Simulation summary

| crystal | symmetry | system | experimental value | method | result |
|---|---|---|---|---|---|
| infinite-layer CaCuO2 | - | - | - | SevenNet-l3i5 (machine-learned potential) | lowest optical phonon at the zone centre (negative if imaginary) 113.3 cm⁻¹ |
| 2H-aluminum nitride | - | - | C44 118 GPa (hexagonal, single crystal, 298 K), Poisson's ratio 0.25 (ceramic, hot-pressed), longitudinal speed of sound 11 km/s, transverse speed of sound 6.396 km/s (single crystal, average of measured single-crystal elastic constants), Debye temperature 1150 K (wurtzite) | GGA-PBEsol | elastic constant C44 111.7 GPa; Poisson's ratio (Hill average) 0.253; longitudinal speed of sound in a polycrystal 10.55 km/s; transverse speed of sound in a polycrystal 6.068 km/s; elastic Debye temperature 917.4 K |
| zinc metaarsenite (ZnAs2O4) | P21/c, monoclinic | - | - | r²SCAN | formation energy -1.4 eV per atom |
| scandium bromide (ScBr3) | P63/mcm, hexagonal | - | - | r2SCAN+rVV10 | volume 31 Å³ per atom |
| LiI | C2/c | - | LiI (NaCl structure, Fm-3m): Young's modulus 27.45 GPa (polycrystal, 298 K, Voigt-Reuss-Hill average of single-crystal constants, from single-crystal elastic constants); LiI (rock salt, Fm-3m): shear modulus 10.89 GPa (single crystal, 295 K, Hill average of single-crystal constants, ultrasonic pulse) | GGA-PBE | shear modulus 2 GPa; Young's modulus 6 GPa |
| fcc aluminum | - | +0.5% uniaxial strain along [110] | unstrained Al (Fm-3m): plasma energy 12.3 eV (Drude fit to optical data), product of resistivity and mean free path 7.6 10⁻¹⁶ Ω m² (single crystal, by Fuchs' model, residual resistivity against thickness) | revPBE | density of states within about 0.2 eV of the Fermi level 0.386 states/eV per atom; mean Fermi velocity 14.93 10⁵ m/s; Drude plasma energy (mean over directions) 12.42 eV; resistivity times mean free path, ρλ (mean over directions) 5.043 10⁻¹⁶ Ω m²; energy relative to the unstrained cell 0.253 meV/atom; uniaxial stress, positive in tension 0.747 GPa |
| GaAlN2 | P3m1 | - | - | PET-OMAD-S (machine-learned potential) | volume 11 Å³ per atom |
| Tm3Zn11 | Immm | - | - | a learned potential, quasi-harmonic to first order, on a structure that the potential relaxed and DFT didn't | mean linear thermal expansion at 300 K by a learned potential 17.5 10⁻⁶/K; mean Grüneisen parameter at 300 K by a learned potential 1.79; thermal pressure coefficient at 300 K by a learned potential 4.12 MPa/K; thermal expansion along a at 300 K by a learned potential 12.8 10⁻⁶/K; thermal expansion along b at 300 K by a learned potential 24.0 10⁻⁶/K; thermal expansion along c at 300 K by a learned potential 15.7 10⁻⁶/K |
| K2MnSe2 | Ibam | - | - | r²SCAN | formation energy -1.3 eV per atom |
| elpasolite AlH6K2Na | - | - | - | r2SCAN+rVV10 | volume 13 Å³ per atom |
| Ag5Ba | P6/mmm, hexagonal | - | - | r2SCAN+rVV10 | bulk modulus 68 GPa |
| Pd overlayer formed on Rh(100) at T = 412 K and F = 0.02 ML s⁻¹ | - | - | - | PBE hop and exchange barriers with kinetic Monte Carlo | atoms swapped into the seed 0.0 % |